Computed values

Crystal & Symmetry & Case & observed & Functional & Remark & Result \\
\hline
MgCdZnSe2S & No. 5 & - & - & r2SCAN+D4 & - & harmonic mean of the directional hole effective masses 0.426 m_e \\
SrLaCuTe2S & No. 63 & - & - & r2SCAN+rVV10 and r2SCAN & - & centre of the most intense infrared absorption band 239 cm-1; integrated intensity of the strongest infrared absorption band 441 km/mol; total infrared absorption intensity 1533 km/mol; highest LO frequency of the IR-active modes 277 cm-1 \\
hexagonal antiperovskite Ba3SbN & - & temperature: 600, bands: hse06, carriers: holes, doping: 19 & - & strained cells' levels (r2SCAN, without spin-orbit coupling) & - & hole deformation potential 1.9 eV \\
dimorphite (As4S3) & No. 62 & - & volume 26.28 Å³/atom (diffraction) & r2SCAN+D4 & - & cell volume per atom 26.5 Å^3/atom \\
amorphous In73Al13Sn8Ga6 oxide & - & - & - & r2SCAN+rVV10 & a learned potential made the glass; this method failed its lab check; its conductivities tend to be low & κ_AF at 100 K 0.433 W m⁻¹ K⁻¹; κ_AF at 150 K 0.569 W m⁻¹ K⁻¹; κ_AF at 200 K 0.664 W m⁻¹ K⁻¹; κ_AF at 250 K 0.729 W m⁻¹ K⁻¹; κ_AF at 400 K 0.828 W m⁻¹ K⁻¹; κ_AF at 500 K 0.857 W m⁻¹ K⁻¹ \\
Pd3Ge2 & No. 62 & H_i defect & - & r2SCAN meta-GGA & - & H–host binding energy for a single guest atom -0.40 eV; excess volume of the cell with one added H atom over the pristine cell 4.4 Å3; net cell magnetic moment change ΔM for one added H atom 0.00 μ_B \\
Dy3AgGeS7 & P63 & Zr on Dy's site, in the growth that favours it most & - & r2SCAN with HSE06 band edges & - & formation energy E_f of the defect with charge +1 for a Fermi level at the top of the valence band -0.48 eV; formation energy E_f of the defect with charge 0 for a Fermi level at the top of the valence band 1.58 eV; formation energy E_f of the defect with charge -2 for a Fermi level at the top of the valence band 6.79 eV; formation energy E_f of the defect with charge -3 for a Fermi level at the top of the valence band 8.81 eV \\
ThAl12 & No. 139 & - & - & r2SCAN meta-GGA & - & E_form -0.11 eV/atom \\
TlZnInCl6 & No. 149 & - & - & r2SCAN+rVV10 & - & energy offset between the first and second valence bands 0.84 eV \\
Rb2UI2Br4 & No. 12 & - & - & r2SCAN+U & - & energy above the ground-state hull 6 meV atom⁻¹; density ρ 4.38 g/cc \\
Y3Rh9Sn3Si2 & No. 189 & electron carriers & - & r2SCAN+SOC & The undoped crystal's own electrons and holes change the coefficient by 10 μV/K or more up to 10²¹ per cm³ at 300 K, up to 10²¹ at 600 K and up to 10²¹ at 900 K, and the second set's often at heavier doping and lower temperature too. Those values hang on the overlap, and on giving electrons and holes the same relaxation time. HSE06 gives these bands no gap & peak τ-scaled power factor σS²/τ at 300 K 4.4 ×10¹⁰ W/(m K² s); peak τ-scaled power factor σS²/τ at 600 K 8.4 ×10¹⁰ W/(m K² s); peak τ-scaled power factor σS²/τ at 900 K 10 ×10¹⁰ W/(m K² s) \\
CoRhAl & No. 156 & - & - & HSE06 hybrid DFT & doubtful & E_form -0.25 eV/atom \\
Cs3Mg2CdF9 & P-3m1 & - & - & r2SCAN meta-GGA & - & minimum magnesium–fluorine bond distance d_min 2.04 Å; minimum cadmium–fluorine bond distance d_min 2.28 Å; minimum cesium–fluorine bond distance d_min 3.00 Å \\
Ta2Ru5B2As & No. 127 & - & - & r2SCAN meta-GGA & - & real part of the dielectric function at 633 nm 20; imaginary permittivity ε″ at 633 nm 25 \\
Rb2NaYBr6 & No. 14 & - & - & r2SCAN+rVV10 & - & calculated energy gap 4.94 eV \\
Ta2Mo8AlNi & No. 2 & - & - & r2SCAN meta-GGA & - & average DOS within approximately ±0.4 eV of the Fermi level 0.843 states/eV per atom \\
CuAlSeS & No. 9 & - & - & r2SCAN meta-GGA & - & C11 131 GPa; C12 38.8 GPa; C13 66.4 GPa; C22 131 GPa; C23 66.6 GPa; C33 111 GPa \\
BaMoS4 & I41/a & +2.4% biaxial strain in the (001) plane & - & GGA-PBEsol & - & E_strain 4.021 meV atom⁻¹; mean in-plane stress (negative in compression) 1.009 GPa \\
Sc2InN & No. 194 & nonmagnetic calculation & - & r2SCAN meta-GGA & - & density ρ 5.28 g/cc; atomization energy per atom 5.06 eV/atom; D(E_F) 0.811 per eV per atom \\
(100) Ca3UN4 surface & No. 139 & - & - & r2SCAN meta-GGA & - & γ_surf 0.85 J m-2 \\
cubic Sc2O3 & No. 206 & free holes & - & r2SCAN+SOC & - & thermopower S with 1e+18 carriers/cm³ at 600 K 803 μV K⁻¹; thermopower S with 1e+19 carriers/cm³ at 600 K 604 μV K⁻¹; thermopower S with 1e+20 carriers/cm³ at 600 K 406 μV K⁻¹; thermopower S with 1e+21 carriers/cm³ at 600 K 204 μV K⁻¹ \\
TiGe2 on AlGaAs2(001) & - & - & - & r2SCAN with HSE06 band edges & this method failed a lab check: a barrier's change between two contacts on one III–V crystal; this method failed a lab check: a barrier's change between two nitrides or other such compounds on Si or Ge & Schottky barrier Φ_n 0.81 eV; Schottky barrier Φ_p 0.93 eV \\
Pd3Au3Zn2 & P-62m & - & - & r2SCAN meta-GGA & - & shear modulus 42.8 GPa; modulus of elasticity in tension 118 GPa; Poisson's coefficient ν 0.37; density ρ 13.8 g/cc; inverse volume compressibility 153 GPa; universal anisotropic index 0.14 \\
TaMnCoAl & No. 216 & - & - & r2SCAN meta-GGA & - & cell volume per atom 12.8 Å^3/atom \\